First-principles data

Al1 Lu2 Ni2 [Immm] by r²SCAN -> ΔE_hull 0.0 meV atom⁻¹, atomization energy per atom 4.89 eV per atom, electronic DOS g(EF) 0.52 per eV per atom, bare Sommerfeld coefficient 6.15 mJ/(mol K²), theoretical density 9.39 g/cm^3
Au3 Ga4 Rh1 Y2 [P-4m2] by r²SCAN -> ΔE_hull 48 meV atom⁻¹, atomization energy per atom 4.25 eV per atom, electronic DOS g(EF) 0.43 per eV per atom, bare Sommerfeld coefficient 10.0 mJ/(mol K²), theoretical density 10.12 g/cm^3, DFT+SOC formation energy -0.742 eV per atom
Al1 Pd2 Zr1 [P4/mmm] by r²SCAN -> ΔE_hull 66 meV atom⁻¹, atomization energy per atom 5.16 eV per atom, electronic DOS g(EF) 0.48 per eV per atom, bare Sommerfeld coefficient 4.56 mJ/(mol K²), theoretical density 8.54 g/cm^3
AlB2-type niobium diboride (NbB2) by PBEsol+DMFT -> coefficient of the T-linear term in the electronic heat capacity 2.721 mJ/(mol K²); vs observed: Sommerfeld coefficient 2.22 mJ/(mol K²) (roughly, below 10 K, by relaxation calorimetry, on a polycrystal)
B2 Ta1 W1 [Pmc2_1] by r²SCAN -> ΔE_hull 8 meV atom⁻¹, atomization energy per atom 7.71 eV per atom, electronic DOS g(EF) 0.36 per eV per atom, bare Sommerfeld coefficient 3.40 mJ/(mol K²), theoretical density 14.89 g/cm^3, DFT+SOC formation energy -0.628 eV per atom
Ag3 Zn5 [Cmmm] by r²SCAN -> ΔE_hull 35 meV atom⁻¹, atomization energy per atom 2.01 eV per atom, electronic DOS g(EF) 0.22 per eV per atom, bare Sommerfeld coefficient 4.24 mJ/(mol K²), theoretical density 8.89 g/cm^3
Au1 C1 Fe1 Y2 [P4/mmm] by r²SCAN -> ΔE_hull 0.0 meV atom⁻¹, atomization energy per atom 5.36 eV per atom, electronic DOS g(EF) 0.36 per eV per atom, bare Sommerfeld coefficient 4.30 mJ/(mol K²), theoretical density 7.93 g/cm^3, DFT+SOC formation energy -0.585 eV per atom
Au5 Cu4 Fe1 [P4/mmm] by r²SCAN -> ΔE_hull 28 meV atom⁻¹, atomization energy per atom 3.75 eV per atom, electronic DOS g(EF) 0.36 per eV per atom, bare Sommerfeld coefficient 8.5 mJ/(mol K²), theoretical density 14.68 g/cm^3, DFT+SOC formation energy -0.035 eV per atom
LaY5Se6 [C2/m] by r²SCAN -> ΔE_hull 8 meV atom⁻¹, atomization energy per atom 5.35 eV per atom, electronic DOS g(EF) 0.53 per eV per atom, bare Sommerfeld coefficient 15.0 mJ/(mol K²), theoretical density 5.94 g/cm^3
B2 Co9 Ge4 [I-42m] by r²SCAN -> ΔE_hull 25 meV atom⁻¹, atomization energy per atom 4.80 eV per atom, electronic DOS g(EF) 0.40 per eV per atom, bare Sommerfeld coefficient 14.2 mJ/(mol K²), theoretical density 8.73 g/cm^3
Cu1 Ga3 In2 O6 [C2/m], +1.5% isotropic strain within the (001) plane by PBEsol+DMFT -> coefficient of the T-linear term in the electronic heat capacity 9.18 mJ/(mol K²)
Ti2AlC MAX phase [P63/mmc] by r²SCAN+DMFT at 600 K with a fixed double counting, paramagnetic -> computed paramagnetic-phase band gap from dynamical mean-field theory 0.0 eV, DMFT mass renormalization 1.11, Sommerfeld coefficient γ per formula unit from DMFT 3.1 mJ/(mol K²), instantaneous on-site magnetic moment m_inst (DMFT) 1.54 μB, long-lived local magnetic moment (DMFT) 0.07 μB; vs observed: band gap 0 eV (MAX phase, a metal, no gap), Sommerfeld coefficient 4.6 mJ/(mol K²) (MAX phase, low-temperature heat capacity)
Bi4 Sn1 Te7 [P-3m1] by r²SCAN+rVV10 -> vibrational entropy S_vib at T = 50 K 132 J/(mol K), vibrational entropy S_vib at T = 100 K 293 J/(mol K), vibrational entropy S_vib at T = 200 K 486 J/(mol K), vibrational entropy S_vib at T = 298 K 604 J/(mol K), vibrational entropy S_vib at T = 600 K 811 J/(mol K), vibrational entropy S_vib at T = 1000 K 964 J/(mol K)
Al3 Ba1 Co2 [Cmcm] by r²SCAN -> ΔE_hull 151 meV atom⁻¹, atomization energy per atom 4.01 eV per atom, electronic DOS g(EF) 0.57 per eV per atom, bare Sommerfeld coefficient 7.98 mJ/(mol K²), theoretical density 5.10 g/cm^3
GaSiTe [R-3m] by r²SCAN+rVV10 -> vibrational entropy S_vib at T = 50 K 14.4 J/(mol K), vibrational entropy S_vib at T = 100 K 36.9 J/(mol K), vibrational entropy S_vib at T = 200 K 73.5 J/(mol K), vibrational entropy S_vib at T = 298 K 99.3 J/(mol K), vibrational entropy S_vib at T = 600 K 148.8 J/(mol K), vibrational entropy S_vib at T = 1000 K 186.6 J/(mol K)
Ca3Pt [Pnma] by r²SCAN -> ΔE_hull 5 meV atom⁻¹, atomization energy per atom 3.62 eV per atom, electronic DOS g(EF) 0.56 per eV per atom, bare Sommerfeld coefficient 5.28 mJ/(mol K²), theoretical density 4.31 g/cm^3, DFT+SOC formation energy -0.617 eV per atom